Computed values

1. FeNiMg₃₀O₃₂ (space group #123): r2SCAN+U opposite-spin valence band edge below the VBM 0.93 eV, CBM offset between the two spin channels 0.58 eV
2. ZnCd₃Mg₂S₆ (space group #10), ε_[001] = -1%, uniaxial: DFT-r2SCAN longest Cd bond length in the first coordination shell 2.723 Å, mean strain normal to the load axis 0.175 %
3. MgPb₄S₃Se₂ (space group #107), applied [100]–[001] shear of +3%: AM05 (remark: doubtful: the cells may differ in a second way, such as a distortion that only some of them made, so their differences needn't come from the stated change) hole effective mass (harmonic mean over directions) 0.279 mₑ
4. ZnSnB₂O₆ (space group #148): DFT-r2SCAN per-axis rms displacement of Zn atoms from equilibrium at 0 K 0.042 Å, per-axis rms displacement of Sn atoms from equilibrium at 0 K 0.030 Å, per-axis rms displacement of B atoms from equilibrium at 0 K 0.050 Å, per-axis rms displacement of O atoms from equilibrium at 0 K 0.052 Å
5. Bi₃PtTe (space group #11): r2SCAN+rVV10 real part ε_1 of the complex permittivity for 633 nm light -3.4, dielectric loss factor ε″ at 633 nm wavelength 30
6. SrHfB₂O₆ (space group #148), hole carriers: r2SCAN + spin-orbit coupling (S²σ/τ)_max at T = 300 K 18 ×10¹⁰ W/(m K² s), (S²σ/τ)_max at T = 600 K 26 ×10¹⁰ W/(m K² s), (S²σ/τ)_max at T = 900 K 25 ×10¹⁰ W/(m K² s)
7. ordered Sc₀.₂₅Al₀.₇₅N (space group #156), (0001) plane strained biaxially by -1%: DFT-PBEsol average volume per atom 11 A^3/atom
8. LiY₄LaS₈ (space group #82): DFT-HSE06 average volume per atom 21 A^3/atom
9. Pd₄ZrCa₃ (space group #123), (110) slab, 4.8 Å thick layer: HISS (remark: doubtful: it includes the strain energy of another functional's geometry) surface energy γ 0.8 J m-2
10. Y8ZnP3Te4 (space group R-3m): r2SCAN+rVV10 reflectance (λ = 450 nm) 31 %, reflectance (λ = 550 nm) 26 %, reflectance (λ = 633 nm) 24 %, reflectance (λ = 650 nm) 24 %
11. Mg3Co2O7 (space group Cmc21): r2SCAN+U average volume per atom 9 A^3/atom
12. Mn on amorphous ZrO₂: r2SCAN with HSE06 band edges (remark: a learned potential made the glass; doubtful) p-type Schottky barrier 3.705 eV
13. Cu2WO4 (space group P-1), Zn on Cu's site, site 2i at 0.22 0.7 0.4, in the growth that favours it most: r2SCAN with HSE06 band edges formation energy at the VBM for charge state +1 0.16 eV, formation energy at the VBM for charge state 0 1.74 eV, formation energy at the VBM for charge state -1 3.80 eV
14. CuNiCa₂N (space group #123): DFT-r2SCAN V_zz(Ca) -6.19 ×10²¹ V/m², electric field gradient asymmetry η at the calcium nucleus 0.00, magnitude of e²qQ/h at the Ca site 6.11 MHz, highest ν_NQR(Ca) 1.31 MHz, V_zz(Ni) -3.06 ×10²¹ V/m², electric field gradient asymmetry η at the nickel nucleus 0.00
15. Pt₂Ni₆V (space group #12): DFT-r2SCAN N(E_F) with SOC 0.92 per eV per atom, cohesive energy with SOC 4.89 eV/atom
16. In₂Na₂SiS₆ (space group #9): LAK average volume per atom 25 A^3/atom; vs experiment: volume 24.43 Å³/atom (293 K, diffraction)
17. RbSb₂Te₄ (space group #2): r2SCAN+rVV10 calculated E_g^dir (with SOC) 1.02 eV
18. IrCuRb₂Cl₆ (space group #164): r2SCAN+rVV10 conduction-band effective mass 1.30 mₑ
19. MnFeNiAl (space group F-43m): DFT-r2SCAN μ_0M_s 0.91 T, spin polarization P at the Fermi energy 61 %
20. ordered Ge₀.₆₂₅Si₀.₃₇₅ (space group #6): DFT-r2SCAN (remark: without LO-TO splitting) highest Γ-point phonon frequency 411 cm^-1
21. alpha1-Cr₂P₂O₇ (space group #15): r2SCAN+U ⟨q_Bader⟩(Cr) 1.56 e, ⟨q_Bader⟩(P) 3.89 e, ⟨q_Bader⟩(O) -1.56 e
22. Sn₂MnBaSe₄ (space group #63): r2SCAN+rVV10 energy above the convex hull 85 meV atom⁻¹, E_coh per atom 3.93 eV/atom, ρ_calc 5.47 g/cm3, formation enthalpy with spin-orbit coupling -0.995 eV/atom
23. PtCo₂V₂ (space group #127): DFT-r2SCAN shear modulus μ 117 GPa, E-modulus 301 GPa, Poisson's coefficient ν 0.29, ρ_calc 11.3 g/cm3, B 236 GPa, A^U 0.03
24. TaZrN₃ (space group #62), point defect Rh_Zr: the study of a defect (r2SCAN, against HSE06's band edges) formation energy of the defect with the Fermi level at mid-gap, under growth conditions that favour it 4.25 eV, ΔH_f of the defect at E_F = E_VBM + E_g/2 on its energetically preferred site, in its most favorable growth limit 4.25 eV
25. chalcopyrite AlCuSe₂ (space group #122), point defect Zr_Al: the study of a defect in HSE06 (with r2SCAN's lattice and size correction) HSE06 energy separation between the deepest defect level and the nearest band edge 0.95 eV, E_C − E_D for Zr (HSE06) 0.95 eV
26. AuPd₃Ba₂ (space group #166): DFT-r2SCAN occupation n_5p per Ba atom 6.0, occupied Ba 5p band center relative to the Fermi level -14.09 eV, occupation n_4d per Pd atom 9.6, occupied Pd 4d band center relative to the Fermi level -2.72 eV, occupation n_5d per Au atom 9.7, occupied Au 5d band center relative to the Fermi level -4.84 eV
27. NiMg₂Sc (space group #139): DFT-r2SCAN formation enthalpy -0.2 eV/atom
28. Pd6BiSb (space group Pmma), 121Sb Mössbauer spectrum: DFT-r2SCAN isomer shift at Sb nuclei (InSb standard) 1.10 mm/s, Sb quadrupole interaction eQV_zz 0.33 mm/s
29. AgC₂S₂O₆F₆ (space group #2): r2SCAN+rVV10 V_zz(Ag) -15.4 ×10²¹ V/m², electric field gradient asymmetry η at the silver nucleus 0.07, V_zz(C) -2.99 ×10²¹ V/m², electric field gradient asymmetry η at the carbon nucleus 0.00, V_zz(S) 1.49 ×10²¹ V/m², electric field gradient asymmetry η at the sulfur nucleus 0.93
30. ZnSe, point defect Ni_Zn: r2SCAN with HSE06 band edges (remark: further charges may be stable) unpaired-spin count for q = +1 3, unpaired-spin count for q = 0 2, unpaired-spin count for q = -1 1
31. FeMnZr₂ (space group #225): DFT-r2SCAN formation enthalpy 0.0 eV/atom
32. film of orthorhombic Nb₃B₄(101) on rhombohedral Ge₄As₂Te₇(0001): r2SCAN+rVV10 shortest interatomic distance across the interface 2.24 Å, interface dipole potential -0.59 eV